ferroelectric orthorhombic HfO2, Pd interstitial (Pd(i)) / r2SCAN with HSE06 band edges (remark: further charges may be stable) / transition level above valence band (+4/+2) 1.20 eV / transition level below conduction band (+4/+2) 4.88 eV / transition level above valence band (+2/+1) 2.46 eV / transition level below conduction band (+2/+1) 3.62 eV / transition level above valence band (+1/0) 2.78 eV / transition level below conduction band (+1/0) 3.30 eV
C5H4O2S3 (space group #14) / r2SCAN+rVV10 / volume 12.2 Å³ per atom; vs experiment: volume 12.86 Å³/atom (223 K, diffraction)
ZnAl2GeN4 (space group I-42m) / r2SCAN / mean on site force constant (Zn) 177 N/m / mean on site force constant (Al) 341 N/m / mean on site force constant (Ge) 461 N/m / mean on site force constant (N) 332 N/m
Hf3GeO8 (space group #215) / HSE06 / electronic permittivity 4.32 / refractive index 2.08 / birefringence 0.000 / reflectance below the gap 0.123 / electronic polarisability 16.0 Å³ per formula unit
UTh3Sr3N8 (space group #166) / r2SCAN shifted to the HSE06 gap / refractive index at long wavelengths 2.47 / electronic permittivity 6.12 / refractive index at 589 nm 2.67 / birefringence at long wavelengths 0.241 / birefringence at 589 nm 0.329 / onset of direct absorption at 1 per μm 2.65 eV
grattarolaite (Fe3O3(PO4)) (space group R3m) / r2SCAN+U and HSE06 (remark: signs depend on the cell's orientation) / piezoelectric stress coefficient (e15) 0.35 C/m² / piezoelectric stress coefficient (e22) 0.52 C/m² / piezoelectric stress coefficient (e31) 0.51 C/m² / piezoelectric stress coefficient (e33) 0.40 C/m²
NiSr2TeO6 (space group #87) / r2SCAN+U / mean Bader basin volume (Sr) 15.7 Å³ / mean Bader basin volume (Ni) 8.6 Å³ / mean Bader basin volume (Te) 8.1 Å³ / mean Bader basin volume (O) 12.7 Å³
CaAg4Au4 (space group I4/mmm) / r2SCAN / colour CIELAB (L*) 89 / colour CIELAB (a*) -2 / colour CIELAB (b*) 10 / colour CIELAB (C*) 11
Rh3Ni5 (space group #119) / r2SCAN / formation energy 0.01 eV per atom
amorphous Zr0.8Nb0.2O2.1/4H-SiC interface / r2SCAN with hybrid band edges (remark: a learned potential made the glass) / hole barrier 2.096 eV
Zn3Mg2Se4Te (space group #44) / AK13 (remark: doubtful) / hole mass (harmonic mean over directions) 0.857 m_e
C(100) (Fd-3m)/TeO3(01-12) (R-3c) heterostructure / r2SCAN+rVV10 with HSE06 band edges / valence offset (film less substrate) 0.535 eV / conduction offset (film less substrate) 2.69 eV
Ba3CaTiWO9 (space group P63mc) / r2SCAN / electron mass (in the ab plane) 1.9 m_e / electron mass (along c) 3.1 m_e
zinc-blende AlP (space group #216), -0.5% biaxial strain in the (110) plane / SevenNet-0 (machine-learned potential) / energy relative to the unstrained cell 0.435 meV/atom / mean in-plane stress, positive in tension -0.667 GPa
Zn2PtRh (space group #225) / r2SCAN / wavelength (dip in reflectance) 430 nm / reflectance (dip in reflectance) 45 %
PbBAsO5 (space group #144), neutral B self-interstitial (B(i)), 24-atom cell / LMBJ / net spin moment of the cell 1 μB / largest spin moment on one atom 0.363 μB
AgC4N3 (space group Ima2) / r2SCAN+rVV10 (remark: without LO-TO splitting) / highest zone-center phonon 2299 cm⁻¹
Cu2BaS2 (space group #139), +1.5% uniaxial strain along [110] / PBEsol / energy relative to the unstrained cell 0.863 meV/atom / uniaxial stress, positive in tension 1.033 GPa
Bi2Te2Se(0001) (R-3m) with an IrO2(110) (P42/mnm) overlayer / r2SCAN+rVV10 / shortest distance across 2.19 Å
Mo2W4Ta3 (space group #164) / r2SCAN / mean Bader basin volume (Ta) 14.9 Å³ / mean Bader basin volume (W) 17.9 Å³ / mean Bader basin volume (Mo) 15.7 Å³
LiAlGe(110) (F-43m) with a ZrB12(110) (Fm-3m) overlayer / r2SCAN+rVV10 (remark: this method failed a lab check: work of separation) / work of separation 2.31 J/m²
Li6HoB3O9 (space group #14), vacancy on the O sublattice (VO), site 4e at 0.41 0.55 0.32, in the growth that favours it most / r2SCAN with HSE06 band edges / formation energy with Fermi level in mid gap 1.81 eV
CuNiV2 (space group #123) / r2SCAN / quadrupole coupling size (Ni) 0.417 MHz / highest NQR line (Ni) 0.209 MHz / field gradient Vzz (Cu) -2.06 ×10²¹ V/m² / field gradient's asymmetry (Cu) 0.00 / quadrupole coupling size (Cu) 11.0 MHz / highest NQR line (Cu) 5.49 MHz
ordered Mg0.25Cd0.75Te (space group #215), Li-for-Mg substitution (LiMg), in the growth that favours it most / r2SCAN+rVV10 with HSE06 band edges (remark: further charges may be stable) / formation energy with Fermi level at valence band top (charge +1) 1.26 eV / formation energy with Fermi level at valence band top (charge 0) 1.09 eV / formation energy with Fermi level at valence band top (charge -1) 1.22 eV